A neutral vacant carbon site (site 6 of 7) in Sn2Si6C7Ge (R3m) (supercell of 48 atoms) was studied in DFT-HSE06, where its D(E) averaged from about 0.4 eV below to about 0.4 eV above EF equals 0.093 states/eV per atom. A substitutional strontium impurity at the zirconium site in CdI2-type ZrTe2 (1 in every 9 substituted) was studied in LDA (VWN) (remark: doubtful), where its D(E) averaged from about 0.4 eV below to about 0.4 eV above EF equals 0.334 states/eV per atom. the Mn-Ga compound MnGa4 (Im-3m) (+2% equibiaxial strain in (111), other strain components zero) was studied in DFT (LDA), where its D(E) averaged from about 0.4 eV below to about 0.4 eV above EF equals 0.366 states/eV per atom and its maximum spin magnetic moment on a single atom equals 1.517 μB. Measurements on MnGa4 (Im-3m) find an ordered moment of 0.8 μB (for Mn, at 1.5 K, by neutron powder diffraction, on a polycrystal). Au3GaTe2Se2 (Fmm2) (1 + 1 superlattice) was studied in r²SCAN+D4, where its D(E) averaged from about 0.4 eV below to about 0.4 eV above EF equals 0.451 states/eV per atom.